DFT results

SrTa<sub>2</sub>N<sub>4</sub> in Cmcm, #63 was studied in r2SCAN with spin–orbit coupling (remark: The undoped crystal's own electrons and holes change the coefficient by 10 μV/K or more up to 10¹⁸ per cm³ at 600 K and up to 10¹⁹ at 900 K, and the second set's often at heavier doping and lower temperature too. Those values, of which some even have their sign reversed, hang on the gap, and on giving electrons and holes the same relaxation time. r2SCAN usually makes a gap too narrow. HSE06 gives these bands a gap of 1.15 eV), where its thermoelectric power of the undoped crystal parallel to the a axis at 300 K equals -592 μV/K, its thermoelectric power of the undoped crystal parallel to the a axis at 600 K equals -370 μV/K, its thermoelectric power of the undoped crystal parallel to the a axis at 900 K equals -273 μV/K, its intrinsic b-axis thermopower at 300 K equals -586 μV/K, its intrinsic b-axis thermopower at 600 K equals -338 μV/K and its intrinsic b-axis thermopower at 900 K equals -245 μV/K.
Within r²SCAN, V<sub>3</sub>CoRu<sub>2</sub> in Cmmm, #65 is found to have a maximum sphere-projected spin moment of 1.67 Bohr magnetons.
MgScTi<sub>3</sub>V<sub>3</sub>N<sub>8</sub> in Cm, #8 (double counting: fixed, bands: r2scan, kelvin: 600) was studied in r2SCAN+DMFT at 600 K with a fixed double counting, where its magnetic-ion PDOS normalized to the total DOS at the poorer DMFT gap edge (0 when the gap is absent or determined by a wide band) equals 0.00 %.
C6H7AuN4 in P-1, no. 2 was studied in r2SCAN+rVV10, where its volume equals 11 A^3/atom. Measurements on C6H7AuN4 (P-1) find a volume of 12.07 Å³/atom (295 K, diffraction).